Sr2MnO3 in Immm by hybrid DFT (HSE06) (remark: without LO-TO splitting) -> highest-frequency Γ mode without LO–TO splitting 526 1/cm
monoclinic BaCrSe₂F in P2₁/m, #11 by DFT (r2SCAN) (remark: without LO-TO splitting) -> highest-frequency Γ mode without LO–TO splitting 427 1/cm
orthorhombic Hf₂RuN₃ in Immm, #71 by DFT (PBEsol) (remark: without LO-TO splitting) -> highest-frequency Γ mode without LO–TO splitting 611 1/cm
PtPd in Pmmn by DFT (r2SCAN) (remark: without LO-TO splitting) -> highest-frequency Γ mode without LO–TO splitting 207 1/cm
rhombohedral Rb₂KAu₃Bi₂ in R-3m, #166, at 3 GPa by MACE-MPA-0 (machine-learned potential) (remark: without LO-TO splitting) -> highest-frequency Γ mode without LO–TO splitting 164 1/cm
monoclinic SrNi₂O₄ in P2₁/m, #11 by r²SCAN+U (remark: without LO-TO splitting) -> highest-frequency Γ mode without LO–TO splitting 666 1/cm
MgSn2PbTe4 in P2/m by WC (remark: without LO-TO splitting) -> highest-frequency Γ mode without LO–TO splitting 183 1/cm
tetragonal AuCu₂GeTe₄ in I-42m, #121 by PET-MAD-S 1.6 (machine-learned potential) (remark: without LO-TO splitting) -> highest-frequency Γ mode without LO–TO splitting 214 1/cm
ScInAl2N4 in C2/m by PET-OMat-S (machine-learned potential) (remark: without LO-TO splitting) -> highest-frequency Γ mode without LO–TO splitting 630 1/cm
Mo3Cu in P2/m by hybrid DFT (HSE06) (remark: without LO-TO splitting) -> highest-frequency Γ mode without LO–TO splitting 241 1/cm
cubic TlPd₃O₄ in Fm-3m, #225 by DFT (r2SCAN) (remark: without LO-TO splitting) -> highest-frequency Γ mode without LO–TO splitting 607 1/cm
akimotoite (MgSiO3) in R-3, -0.75% uniaxial strain along [1-100] by DFT (PBEsol) (remark: without LO-TO splitting) -> highest-frequency Γ mode without LO–TO splitting 778 1/cm; vs experiment: unstrained MgSiO3 (R-3): highest zone-centre phonon 802 cm⁻¹ (powder, 293 K, Raman spectroscopy)
tetragonal W₂MoGe₂Si₄ in I4mm, #107 by SevenNet-l3i5 (machine-learned potential) (remark: without LO-TO splitting) -> highest-frequency Γ mode without LO–TO splitting 452 1/cm
Mo2CrNbN4 in P-3m1 by hybrid DFT (HSE06) (remark: without LO-TO splitting) -> highest-frequency Γ mode without LO–TO splitting 640 1/cm
tetragonal Ta₃W₄ in I4/mmm, #139 by PET-MAD-S 1.6 (machine-learned potential) (remark: without LO-TO splitting) -> highest-frequency Γ mode without LO–TO splitting 181 1/cm
FeSb2O4 in P42/mbc by RPBE (remark: without LO-TO splitting) -> highest-frequency Γ mode without LO–TO splitting 666 1/cm; vs experiment: highest zone-centre phonon 709 cm⁻¹ (polarised Raman)
rhombohedral Hg₅Se₄Te in R3m, #160, +1.2% uniaxial strain along [0001] by SevenNet-0 (machine-learned potential) (remark: without LO-TO splitting) -> highest-frequency Γ mode without LO–TO splitting 156 1/cm
tetragonal MoNi₅Si₆ in P4mm, #99 by DFT (r2SCAN) (remark: without LO-TO splitting) -> highest-frequency Γ mode without LO–TO splitting 434 1/cm
hexagonal NbTiCN in P-6m2, #187 by DFT (PBEsol) (remark: without LO-TO splitting) -> highest-frequency Γ mode without LO–TO splitting 648 1/cm
chalcopyrite-type CuPN₂ by DFT (PBEsol) (remark: without LO-TO splitting) -> highest-frequency Γ mode without LO–TO splitting 980 1/cm
BeZn2CdSe4 in P-42m, on the lattice of BeZn2CdS4 by DFT (PBEsol) (remark: without LO-TO splitting) -> highest-frequency Γ mode without LO–TO splitting 587 1/cm
tetragonal Nb₃Au₂ in I4/mmm, #139, -1.5% uniaxial strain along [100] by hybrid DFT (HSE06) (remark: without LO-TO splitting) -> highest-frequency Γ mode without LO–TO splitting 255 1/cm
Si2Ge3C in Imm2, +1% biaxial strain in the (001) plane, other dimensions held by MACE-MPA-0 (machine-learned potential) (remark: without LO-TO splitting) -> highest-frequency Γ mode without LO–TO splitting 462 1/cm
2H-WSe2 in P63/mmc, +1.5% uniaxial strain along [11-20] by rev-vdW-DF2 (remark: without LO-TO splitting) -> highest-frequency Γ mode without LO–TO splitting 298 1/cm; vs experiment: unstrained WSe2 (P63/mmc): highest zone-centre phonon 310 cm⁻¹ (resonant Raman scattering)
tetragonal TaWRu₄Pt₂ in I4/mmm, #139 by hybrid DFT (HSE06) (remark: without LO-TO splitting) -> highest-frequency Γ mode without LO–TO splitting 267 1/cm
rhombohedral Sn₆Si₃Ge in R3m, #160 by GFN1-xTB (tight binding) (remark: without LO-TO splitting) -> highest-frequency Γ mode without LO–TO splitting 373 1/cm
monoclinic Mg₂Zn₂SnSiO₈ in C2/m, #12 by DFT (PBEsol) (remark: without LO-TO splitting) -> highest-frequency Γ mode without LO–TO splitting 684 1/cm
orthorhombic CrSiAsO in Pmc2₁, #26 by DFT (r2SCAN) (remark: without LO-TO splitting) -> highest-frequency Γ mode without LO–TO splitting 884 1/cm
monoclinic Ba₂SrCu₃O₆ in C2/m, #12 by DFT (r2SCAN) (remark: without LO-TO splitting) -> highest-frequency Γ mode without LO–TO splitting 461 1/cm
tetragonal TiAu₄Zn₃ in P4/mmm, #123 by DFT (PBEsol) (remark: without LO-TO splitting) -> highest-frequency Γ mode without LO–TO splitting 228 1/cm
beta-Gd₂B₄O₉ by DFT (r2SCAN) (remark: without LO-TO splitting) -> highest-frequency Γ mode without LO–TO splitting 1373 1/cm
triclinic C₄H₅BrAtN₃ in P-1, #2 by PET-MAD-S 1.6+D3(BJ) (machine-learned potential) (remark: without LO-TO splitting) -> highest-frequency Γ mode without LO–TO splitting 3512 1/cm